Calculated properties

When a missing scandium atom in cubic O3Sc2 (site 8a at 0 0 0) is calculated with HSE06 hybrid DFT (remark: further charges may be stable), the transition level (0/-2) above Ev is 1.50 eV, the transition level (0/-2) below Ec is 4.22 eV, the triple acceptor level (-2/-3) above Ev is 1.53 eV and the triple acceptor level (-2/-3) below Ec is 4.19 eV. We ran r2SCAN meta-GGA on the molybdenum nickel silicide Mo2Ni3Si (Amm2) and found that its N(EF) is 0.71 per eV per atom. When the thallium lanthanum plutonium telluride Tl3LaPu2Te6 (C2/m) is calculated with r²SCAN+rVV10, the me* (DOS) is 6.8 m_0, the effective density of states for electrons at T = 300 K is 4.4e+20 cm^-3, the energy separation to the next conduction band of the same spin is 0.00 eV, the mh* is 0.70 m_0, the m*_DOS,h is 0.70 m_0 and the effective density of states in the valence band at 300 K is 1.5e+19 cm^-3. When the potassium copper rhodium fluoride KCuRhF6 (Imma) is calculated with r2SCAN meta-GGA, the CBM effective mass is 15.00 m_0. We ran r2SCAN meta-GGA on the Sc-Mn-Ga compound Sc3MnGa3 (C2/m) and found that its ρλ figure of merit along the worst transport axis is 62.6 ×10⁻¹⁶ Ω m² and its transport spin polarization Pt is 40 %. We ran r2SCAN meta-GGA on CoRh2Pt8 (C2/m) and found that its ρλ figure of merit along the worst transport axis is 10.4 ×10⁻¹⁶ Ω m² and its transport spin polarization Pt is -9 %. We ran r2SCAN meta-GGA on CuO6Se2Sr (C2/c) (at 300 K) and found that its lattice heat conductivity is 2.8 W m⁻¹ K⁻¹, its lattice thermal conductivity without isotope scattering is 2.8 W m⁻¹ K⁻¹, its phonon thermal conductivity κph in grains of size 100 nm is 2.2 W m⁻¹ K⁻¹, its lattice component of thermal diffusivity is 1.3 mm²/s, its isochoric heat capacity per unit volume is 2.09 MJ/(m³ K) and its heat-capacity-weighted mean anharmonic linewidth relative to frequency (%) is 2.4. When BIn2P3 (I-4m2) (-3.6% biaxial strain in the (001) plane, other dimensions held) is calculated with r2SCAN meta-GGA, the calculated bandgap is 0.27 eV. When valence-band holes in HfOSe (P2_13) is calculated with r²SCAN + SOC, the maximum power factor per unit relaxation time (PF/τ) at 300 K is 6.4 ×10¹⁰ W/(m K² s), the maximum power factor per unit relaxation time (PF/τ) at 600 K is 17 ×10¹⁰ W/(m K² s) and the maximum power factor per unit relaxation time (PF/τ) at 900 K is 28 ×10¹⁰ W/(m K² s). When the Ti-Ru compound Ti2Ru (Cmcm) is calculated with r2SCAN meta-GGA, the principal EFG component Vzz at the Ru site is -2.29 ×10²¹ V/m², the quadrupole asymmetry parameter for ruthenium is 0.41, the magnitude of the Ru quadrupole coupling constant is 25.4 MHz and the highest nuclear quadrupole resonance frequency of ruthenium is 7.40 MHz. When the strontium calcium iridium oxide SrCa2IrO6 (P2_1/c) is calculated with r2SCAN meta-GGA, the me* (DOS) is 7.1 m_0, the effective density of states for electrons at T = 300 K is 4.7e+20 cm^-3, the energy separation to the next conduction band of the same spin is 0.00 eV, the mh* is 6.1 m_0, the m*_DOS,h is 5.0 m_0 and the effective density of states in the valence band at 300 K is 2.8e+20 cm^-3. When paramontroseite O2V (Pnma) (-2.4% biaxial strain in the (010) plane) is calculated with SevenNet-0 (machine-learned potential) (remark: doubtful: it relaxed to a cell whose proportions differ from the given one's by over 8%), the elastic strain energy is 6.564 meV atom⁻¹ and the avg. in-plane stress (+ = tension) is -4.016 GPa. We ran rVV10 on the titanium tin selenide TiSn2Se6 (R-3) and found that its V/N is 25.6 Å³ per atom. We ran r2SCAN meta-GGA on cubic KO3Ta and found that its bandgap pressure coefficient αP is 12.5 meV/GPa, its calculated bandgap volume deformation potential αV is -2.62 eV, its calculated volume deformation potential of the minimum direct band gap is -2.19 eV and its bulk modulus is 209 GPa. In experiments on it, the bulk modulus is 230 GPa. When wolframite-type NiO4W (-3% biaxial strain in the (100) plane) is calculated with SevenNet-l3i5 (machine-learned potential) (remark: not the ground state; without LO-TO splitting), the highest optical phonon frequency at Γ is 853 cm⁻¹. Experimentally, unstrained NiO4W (wolframite, monoclinic P2/c) has a highest zone-centre phonon of 890 cm⁻¹ (powder, Raman spectroscopy). When the iron nickel silicide FeNi9Si2 (P4/mmm) is calculated with r2SCAN meta-GGA, the iron site moment is 3.24 Bohr magnetons.